Simulation summary

Compound & Symmetry & System & Method & Result & lab value \\
\hline
Y3Ru & Pnma & - & a learned potential, quasi-harmonic to first order, at constant pressure, on a structure that the potential relaxed and DFT didn't & constant-pressure heat capacity at room temperature from a machine-learning potential 97.6 J/(mol K) & - \\
elpasolite Cs$_2$NaScF$_6$ & Fm$\bar{3}$m, no. 225 & - & PET-OMAD-S (machine-learned potential) & minimum optical phonon frequency ω$_{min}$ at the Γ point (imaginary modes negative) 73.58 1/cm; average linear thermal expansion coefficient at room temperature 34.04 ×10⁻⁶ K⁻¹; overall Grueneisen parameter (T = 300 K) 1.778; isobaric heat capacity C$_p$ at room temperature 238.1 J/(mol K); S(298.15 K) 322.6 J/(mol K) & - \\
B1 muriate of potash (KCl) & - & at a pressure of 2 GPa & PET-OMAD-S (machine-learned potential) & average linear thermal expansion coefficient at room temperature 26.26 ×10⁻⁶ K⁻¹; overall Grueneisen parameter (T = 300 K) 1.529; isobaric heat capacity C$_p$ at room temperature 49.90 J/(mol K); S(298.15 K) 77.64 J/(mol K) & KCl (Fm-3m) at ambient pressure: Grüneisen parameter 1.39, heat capacity 51.3 J/(mol K) (298 K); KCl (cubic, Fm-3m) at ambient pressure: linear thermal expansion coefficient 36.9 10⁻⁶/K (single crystal, temperature range uncertain); KCl (sylvite, Fm-3m) at ambient pressure: standard entropy 19.73 cal/(mol K) (298 K) \\
FO$_3$SbTe & P2$_1$ & - & a learned potential, harmonic, on a structure that the potential relaxed and DFT didn't & first phononic band gap edge ratio from a machine-learned interatomic potential (upper/lower, 1 when there is no gap) 1.02; zero-point vibrational energy (ZPVE) from a machine-learning interatomic potential 58.0 meV per atom; MLIP vibrational entropy S$_{vib}$ at 298 K 150.0 J/(mol K) & - \\
BiCdK & P4/nmm & - & PET-OMAD-S (machine-learned potential) & minimum optical phonon frequency ω$_{min}$ at the Γ point (imaginary modes negative) 30.09 1/cm; average linear thermal expansion coefficient at room temperature 30.86 ×10⁻⁶ K⁻¹; basal-plane linear expansion coefficient α$_⊥$ at room temperature 42.04 ×10⁻⁶ K⁻¹; linear thermal expansion coefficient parallel to the c axis at room temperature 8.493 ×10⁻⁶ K⁻¹; overall Grueneisen parameter (T = 300 K) 1.470; isobaric heat capacity C$_p$ at room temperature 76.77 J/(mol K) & - \\
AuLiTe & F$\bar{4}$3m & element: Te & PBEsol, harmonic, at constant volume & PBEsol harmonic phonon heat capacity C$_V$ at 298 K 71.1 J/(mol K) & - \\
CaPb$_3$ & Pm$\bar{3}$m & - & GGA-PBEsol & minimum optical phonon frequency ω$_{min}$ at the Γ point (imaginary modes negative) 43.50 1/cm; average linear thermal expansion coefficient at room temperature 20.93 ×10⁻⁶ K⁻¹; overall Grueneisen parameter (T = 300 K) 1.914; isobaric heat capacity C$_p$ at room temperature 102.96 J/(mol K); S(298.15 K) 209.04 J/(mol K) & - \\
ScCuS2 & P3m1 & - & GGA-PBEsol & S(298.15 K) 113.56 J/(mol K) & - \\
calcium dichloride (CaCl$_2$) & Fm$\bar{3}$m & - & PET-OMAD-S (machine-learned potential) & minimum optical phonon frequency ω$_{min}$ at the Γ point (imaginary modes negative) 158.1 1/cm; average linear thermal expansion coefficient at room temperature 27.26 ×10⁻⁶ K⁻¹; overall Grueneisen parameter (T = 300 K) 2.123; isobaric heat capacity C$_p$ at room temperature 75.15 J/(mol K); S(298.15 K) 107.46 J/(mol K) & CaCl2 (Pnnm): linear thermal expansion coefficient 22.3 10⁻⁶/K (300 to 463 K); CaCl2 (hydrophilite, Pnnm): standard entropy 104.6 J/(mol K) (298.15 K); CaCl2 (orthorhombic C35, Pnnm): heat capacity 72.61 J/(mol K) (298 K) \\
Ba(OH)2·H2O & Pm & - & PET-MAD, harmonic (on a structure that the potential relaxed and DFT didn't) & first phononic band gap edge ratio from a machine-learned interatomic potential (upper/lower, 1 when there is no gap) 1.08; zero-point vibrational energy (ZPVE) from a machine-learning interatomic potential 176.3 meV per atom; MLIP vibrational entropy S$_{vib}$ at 298 K 142.4 J/(mol K); harmonic vibrational heat capacity at T = 298 K using a machine-learning force field (MLFF) 114.4 J/(mol K) & - \\
chalcopyrite silver aluminum ditelluride (AgAlTe2) & - & - & PET-OMAD-S (machine-learned potential) & average linear thermal expansion coefficient at room temperature 5.723 ×10⁻⁶ K⁻¹; overall Grueneisen parameter (T = 300 K) 0.624; isobaric heat capacity C$_p$ at room temperature 94.72 J/(mol K); S(298.15 K) 167.48 J/(mol K) & - \\
hexagonal close-packed elemental ruthenium (Ru) & - & - & LDA & S(298.15 K) 27.21 J/(mol K) & standard entropy 28.5 J/(mol K) (298.15 K, evaluated compilation) \\
H$_2$Na$_4$O$_4$ & Cmce & - & r²SCAN+rVV10, harmonic & upper-to-lower edge frequency ratio of the lowest phonon band gap (r2SCAN, 1 if no gap) 1.33; zero-point vibrational energy (ZPVE) from the r2SCAN meta-GGA 99.2 meV per atom; lattice vibrational entropy (r2SCAN, T = 298 K) 212 J/(mol K); constant-volume heat capacity at 298 K (r2SCAN, harmonic approximation) 190 J/(mol K) & - \\
Zn4TeO3 & P-43m & - & GGA-PBEsol & average linear thermal expansion coefficient at room temperature 8.424 ×10⁻⁶ K⁻¹; overall Grueneisen parameter (T = 300 K) 1.065; isobaric heat capacity C$_p$ at room temperature 178.24 J/(mol K); S(298.15 K) 234.64 J/(mol K) & - \\
GaGeTe$_2$Zr$_2$ & P$\bar{4}$m2 & - & PBEsol, harmonic & top-to-bottom frequency ratio of the lowest-lying gap in the PBEsol phonon spectrum (1 when there is no gap) 1.04; PBEsol zero-point energy 28.3 meV per atom; vibrational entropy at 298 K (PBEsol) 207.6 J/(mol K) & - \\
LiPd2Si & Fm-3m & - & GGA-PBEsol & minimum optical phonon frequency ω$_{min}$ at the Γ point (imaginary modes negative) 146.2 1/cm; average linear thermal expansion coefficient at room temperature 13.14 ×10⁻⁶ K⁻¹; overall Grueneisen parameter (T = 300 K) 2.161; isobaric heat capacity C$_p$ at room temperature 91.08 J/(mol K); S(298.15 K) 114.64 J/(mol K) & - \\
CdKP & P6$_3$/mmc & element: K & r²SCAN, harmonic & upper-to-lower edge frequency ratio of the lowest phonon band gap (r2SCAN, 1 if no gap) 1.56; zero-point vibrational energy (ZPVE) from the r2SCAN meta-GGA 26.5 meV per atom; lattice vibrational entropy (r2SCAN, T = 298 K) 118.2 J/(mol K); centroid of the K-projected phonon DOS calculated with r2SCAN 108 1/cm; K-sublattice mean force constant at the r2SCAN level 28 N/m; single-axis r.m.s. atomic displacement √⟨u²⟩ of K at T = 0 K (r2SCAN meta-GGA) 0.0655 Å & - \\
matlockite-type BaFCl & P4/nmm & at 6 GPa & PET-OMAD-S (machine-learned potential) & minimum optical phonon frequency ω$_{min}$ at the Γ point (imaginary modes negative) 81.93 1/cm; average linear thermal expansion coefficient at room temperature 14.55 ×10⁻⁶ K⁻¹; overall Grueneisen parameter (T = 300 K) 1.726; isobaric heat capacity C$_p$ at room temperature 71.25 J/(mol K); S(298.15 K) 96.42 J/(mol K) & - \\
B$_2$CTh & Pmma & - & r²SCAN, harmonic & upper-to-lower edge frequency ratio of the lowest phonon band gap (r2SCAN, 1 if no gap) 1.44; zero-point vibrational energy (ZPVE) from the r2SCAN meta-GGA 87.5 meV per atom; lattice vibrational entropy (r2SCAN, T = 298 K) 66.4 J/(mol K) & - \\
C15 Laves phase BaPd$_2$ & - & - & GGA-PBEsol & minimum optical phonon frequency ω$_{min}$ at the Γ point (imaginary modes negative) 81.61 1/cm; average linear thermal expansion coefficient at room temperature 14.29 ×10⁻⁶ K⁻¹; overall Grueneisen parameter (T = 300 K) 1.952; isobaric heat capacity C$_p$ at room temperature 75.39 J/(mol K); S(298.15 K) 129.69 J/(mol K) & - \\
OSiZr & P4/nmm & - & PET-OMAD-S (machine-learned potential) & minimum optical phonon frequency ω$_{min}$ at the Γ point (imaginary modes negative) 148.4 1/cm; average linear thermal expansion coefficient at room temperature 10.90 ×10⁻⁶ K⁻¹; basal-plane linear expansion coefficient α$_⊥$ at room temperature 10.91 ×10⁻⁶ K⁻¹; linear thermal expansion coefficient parallel to the c axis at room temperature 10.88 ×10⁻⁶ K⁻¹; overall Grueneisen parameter (T = 300 K) 2.155; isobaric heat capacity C$_p$ at room temperature 64.02 J/(mol K) & - \\
calcium wolframate (CaWO$_4$) & I4$_1$/a & - & PET-OMAD-S (machine-learned potential) & minimum optical phonon frequency ω$_{min}$ at the Γ point (imaginary modes negative) 72.18 1/cm; average linear thermal expansion coefficient at room temperature 10.31 ×10⁻⁶ K⁻¹; overall Grueneisen parameter (T = 300 K) 1.020; isobaric heat capacity C$_p$ at room temperature 115.02 J/(mol K); S(298.15 K) 131.64 J/(mol K) & linear thermal expansion coefficient 14.1 10⁻⁶/K (scheelite, polycrystal, 298 to 1123 K, dilatometry), Grüneisen parameter 1.13 (tetragonal, 295 K, Hill average of single-crystal elastic constants), heat capacity 114.14 J/(mol K) (single crystal, 298 K), standard entropy 126.4 J/(mol K) (single crystal, 298 K) \\
NbN & I41md & - & PET-OMAD-S (machine-learned potential) & S(298.15 K) 31.72 J/(mol K) & NbN (phase not stated): standard entropy 8.25 cal/(mol K) (298 K) \\
AlNb$_2$Sn$_3$Zr$_3$ & P6$_3$/mcm & - & a learned potential, quasi-harmonic to first order, at constant pressure, on a structure that the potential relaxed and DFT didn't & constant-pressure heat capacity at room temperature from a machine-learning potential 212.4 J/(mol K) & - \\